{"compound": "Mg2Mn3O8", "space_group": "R-3m, #166", "method": "Boltzmann equation in r2SCAN+U", "remark": "without scattering by spins", "κL,max/κL,min (r2SCAN+U, 300 K)": 1.62, "smallest principal value of the r2SCAN+U lattice thermal conductivity tensor at 300 K [W/m-K]": 16.8, "average lattice thermal conductivity at 300 K from the Boltzmann transport equation with r2SCAN+U [W/m-K]": 23.75}
{"compound": "LaNiCuGaSn", "space_group": "P4/nmm, #129", "method": "r2SCAN meta-GGA", "orbital-resolved DOS at EF for Sn 5s (eV⁻¹ per Sn atom)": 0.029, "orbital-resolved DOS at EF for Sn 5p (eV⁻¹ per Sn atom)": 0.32}
{"compound": "Ca3Rh2Ge4", "space_group": "C2/m, #12", "method": "r2SCAN meta-GGA", "unscreened plasma frequency [eV]": 3.09, "rms electron group velocity at EF [×10⁵ m/s]": 3.84, "ρ·λ [×10⁻¹⁶ Ω m²]": 21.0, "minimum unscreened plasma frequency [eV]": 2.31, "maximum Drude plasma frequency [eV]": 3.46, "resistivity–mean free path product along the best axis [×10⁻¹⁶ Ω m²]": 17.2}
{"compound": "NaSrP", "space_group": "Pnma", "method": "r2SCAN meta-GGA", "magnetic moment per atom [μB/atom]": 0.00}
{"compound": "Sc2MgIn3", "space_group": "Cmmm, #65", "method": "r2SCAN meta-GGA", "orbital-resolved DOS at EF for Sc 3d (eV⁻¹ per Sc atom)": 1.12, "orbital-resolved DOS at EF for In 5s (eV⁻¹ per In atom)": 0.026, "orbital-resolved DOS at EF for In 5p (eV⁻¹ per In atom)": 0.37}
{"compound": "mercury telluride", "space_group": "F-43m, #216", "method": "HSE06+D3", "volume per atom [Å³ per atom]": 33.5, "expt.": "volume = 33.50 Å³/atom (diffraction)"}
{"compound": "Ba4Ti3O10", "space_group": "Fmm2, #42", "system": "oxygen monovacancy, Wyckoff site 8c, atomic coordinates 0, 0.07, 0.52", "method": "r2SCAN with HSE06 band edges", "remark": "further charges may be stable", "zero-phonon transition energy for hole capture by the q = +1 defect [eV]": 3.28, "dFC (hole capture, initial charge state +1) [eV]": 0.52, "average phonon energy ⟨ħω⟩ for hole trapping at a defect of charge +1 [meV]": 59, "lower bound to the Huang-Rhys S factor for hole capture at a centre in charge state +1": 8.9, "classical hole capture barrier (q = +1) [eV]": 3.64, "emission maximum assuming radiative hole capture by a center of charge +1 [eV]": 2.76}
{"compound": "BaHf2F10", "space_group": "C2/c, #15", "method": "r2SCAN meta-GGA", "formation energy per atom [eV per atom]": -4.13}
{"compound": "CoVSe4", "space_group": "Cm, #8", "method": "r2SCAN+rVV10", "remark": "metallic, and in good metals electrons carry most of the heat", "B/G": 1.90, "longitudinal sound velocity [km/s]": 3.61, "transverse wave speed cT [km/s]": 2.01, "average speed of sound [km/s]": 2.24, "characteristic Debye temperature Θ [K]": 248, "lower limit of lattice thermal conductivity [W/m-K]": 0.59}
{"compound": "NbIrZn", "space_group": "P-62m", "method": "r2SCAN meta-GGA", "Nb-site Vzz [×10²¹ V/m²]": -4.47, "asymmetry parameter of the electric field gradient at Nb": 0.46, "Nb quadrupolar coupling magnitude [MHz]": 34.6, "maximum niobium nuclear quadrupole resonance (NQR) frequency [MHz]": 5.66, "Zn-site Vzz [×10²¹ V/m²]": 3.12, "asymmetry parameter of the electric field gradient at Zn": 0.67}
{"compound": "MgBeSbH", "space_group": "P3m1, #156", "method": "PET-OMAD-S (machine-learned potential)", "bulk modulus B [GPa]": 60}
{"compound": "CeYTe3", "space_group": "Cmcm, #63", "method": "r2SCAN+rVV10", "ΔE_hull [meV/atom]": 12, "E_coh [eV per atom]": 4.94, "theoretical density [g/cc]": 6.11, "E_form (SOC) [eV per atom]": -1.690}
{"compound": "Sr2USe4", "space_group": "Pbam, #55", "method": "r2SCAN+rVV10", "average QTAIM atomic volume of Sr [Å3]": 19.8, "average QTAIM atomic volume of U [Å3]": 21.1, "average QTAIM atomic volume of Se [Å3]": 37.2}
{"compound": "SrCu4P3", "space_group": "P4/mmm, #123", "method": "r2SCAN meta-GGA", "line resistivity at 8 nm linewidth and 300 K (square cross-section, r2SCAN) [micro-ohm cm]": 40.8}
{"compound": "mercury indium sulfide", "space_group": "Fd-3m, #227", "method": "r2SCAN meta-GGA", "formation energy per atom [eV per atom]": -0.65}
{"compound": "LuTaB4", "space_group": "Immm, #71", "method": "r2SCAN meta-GGA", "B 2p PDOS per atom integrated over occupied states": 2.5, "occupied B 2p band center relative to the Fermi level [eV]": -5.20}
{"compound": "ordered Rb0.5Na0.5Br", "space_group": "R-3m, #166", "method": "r2SCAN+rVV10", "volume per atom [Å³ per atom]": 32.3}
{"compound": "Ca4PdO6", "space_group": "R-3c, #167", "method": "r2SCAN meta-GGA", "bulk modulus B [GPa]": 120}
{"compound": "Pt5SSe8Te", "space_group": "P3m1, #156", "system": "+1.5% (0001) biaxial strain", "method": "r2SCAN+D3(BJ)", "D(E) averaged from about 0.4 eV below to about 0.4 eV above EF [states/eV per atom]": 0.257, "elastic strain energy [meV/atom]": 5.016, "average in-plane stress (tensile positive) [GPa]": 2.354}
{"compound": "Co2Fe3Nb(PO4)6", "space_group": "R3, #146", "method": "r2SCAN+U", "second-order elastic constant C15 [GPa]": -2.0}
{"compound": "Zn3Mo2O9", "space_group": "P21/m, #11", "method": "r2SCAN meta-GGA", "conduction-band Fröhlich electron–phonon coupling constant": 6.25, "hole Fröhlich coupling constant": 4.79, "polaron binding energy for holes [meV]": 255, "mean energy of the longitudinal polar phonons [meV]": 49}
{"compound": "Ag2ZnSnS4", "space_group": "I-42m", "method": "HSE06 hybrid DFT", "theoretical minimum direct energy gap [eV]": 1.34}
{"compound": "Sr4BiO7", "space_group": "P21, #4", "method": "r2SCAN meta-GGA", "rms vibrational amplitude of Sr in the a direction at 298 K [angstrom]": 0.082, "rms displacement of Sr along the b axis at 298 K [angstrom]": 0.096, "root mean square atomic displacement (Sr, ∥ c, 298 K) [angstrom]": 0.088, "rms vibrational amplitude of Bi in the a direction at 298 K [angstrom]": 0.063, "rms displacement of Bi along the b axis at 298 K [angstrom]": 0.067, "root mean square atomic displacement (Bi, ∥ c, 298 K) [angstrom]": 0.064}
{"compound": "MgInAlF6", "space_group": "P312, #149", "system": "(11-20) surface, outermost layer F, subsurface F and F", "method": "r2SCAN meta-GGA", "Δz of surface F (positive away from the slab center) [angstrom]": 0.05}